Calculated properties

HISS predicts that tetragonal scheelite BiVO4 [I41/a] (+3% biaxial strain in the (110) plane, other dimensions held) has a theoretical energy band gap of 3.98 eV.
DD-r2SCANH with spin-orbit coupling predicts that ordered K0.625Na0.375Ta0.375Nb0.625O3 [P1] has a theoretical energy band gap of 4.24 eV.
HSE06 hybrid DFT gives RbK2PuI6 [R3] a theoretical energy band gap of 3.00 eV.
r2SCAN0 gives CsLi2TeBr [I4mm] (in the CsLi2TeCl lattice) a theoretical energy band gap of 4.43 eV.
WC predicts that BaPt3Si [P4/nmm] has a theoretical energy band gap of 0.00 eV.
r2SCAN+rVV10 predicts that ordered In0.125Al0.875Sb [F-43m] has a theoretical energy band gap of 1.29 eV.
HSE06 hybrid DFT predicts that TiSiC2 [P3m1] (9 GPa) has a theoretical energy band gap of 1.66 eV.
SCAN+rVV10 predicts that In5Ga2P5As2 [R3m] ((0001)-plane biaxial strain: -1.5%) has a theoretical energy band gap of 0.39 eV.
HSE06 hybrid DFT predicts that Ba3Ru2O10 [P3] has a theoretical energy band gap of 2.23 eV.
r2SCAN+U predicts that Ba5Y8Mn4O21 [I4/m] has a theoretical energy band gap of 2.39 eV.
HSE06 hybrid DFT predicts that Mn4Se3S2 [C2/m] has a theoretical energy band gap of 0.00 eV.
HSE06 hybrid DFT gives Pd7Cu4Sn [P-3m1] a theoretical energy band gap of 0.00 eV.
r2SCAN meta-GGA gives K4HfTi3Te8 [R-3m] a theoretical energy band gap of 0.00 eV.
HSE06 hybrid DFT gives KBiMgBr6 [P312] a theoretical energy band gap of 4.29 eV.
HSE06 hybrid DFT predicts that Ba4Ti3O10 [I4/mmm] has a theoretical energy band gap of 3.23 eV.
GGA-PBEsol predicts that BaCoN [Cmcm] has a theoretical energy band gap of 0.00 eV.
HSE06 hybrid DFT predicts that LiCmTiO4 [P4/nmm] has a theoretical energy band gap of 3.34 eV.
PBEsol+SOC gives Mn2Bi [P4/nmm] (remark: not the ground state) a theoretical energy band gap of 0.00 eV.
HSE06 hybrid DFT predicts that AgAsOF4 [P2_1/c] has a theoretical energy band gap of 3.66 eV.
When Cu3SbSe4 (I-42m) is measured, the band gap is 0.31 eV. HSE06 hybrid DFT gives famatinite-type Cu3SbSe4 a theoretical energy band gap of 0.00 eV.
DFT-LDA predicts that FePt2 [P63/mmc] has a theoretical energy band gap of 0.00 eV.
Experiment gives BP (F-43m) a band gap of 2.1 eV. HSE06 hybrid DFT predicts that BP [F-43m] has a theoretical energy band gap of 1.96 eV.
HSE06 hybrid DFT predicts that NaGdGeO4 [Pnma] has a theoretical energy band gap of 5.42 eV.
GGA-PBEsol predicts that ordered Mg0.25Zn0.25Cd0.5Se [Cm] has a theoretical energy band gap of 1.03 eV.
DD-PBE0+SOC predicts that LaLu3Se4F4 [Imm2] has a theoretical energy band gap of 2.78 eV.
HSE06 hybrid DFT gives Ba3In2Sn2 [Immm] a theoretical energy band gap of 0.00 eV.
HSE06 hybrid DFT predicts that CdHg6Se5Te2 [R3m] has a theoretical energy band gap of 0.00 eV.
HSE06 hybrid DFT predicts that Li2SiO3 [Cmc2_1] (r2SCAN-optimized structure) has a theoretical energy band gap of 7.17 eV.
HSE06 hybrid DFT predicts that Sr3Mn2NiO9 [P-3m1] has a theoretical energy band gap of 0.00 eV.
r2SCAN meta-GGA gives ordered Cu2GeSe1.5S1.5 [Pmm2] (Pmm2 chemical order, 56% hetero-pairs) a theoretical energy band gap of 0.00 eV.
GGA-PBEsol predicts that ordered Ba0.5Sr0.5ZnSn(11-20) surface [P-3m1] (4.6 Å thin film) (remark: doubtful: the gap is so narrow that the bands may be crossed or inverted) has a theoretical energy band gap of 0.14 eV.
r2SCAN meta-GGA gives Zr3Ni7P4 [C2/m] a theoretical energy band gap of 0.00 eV.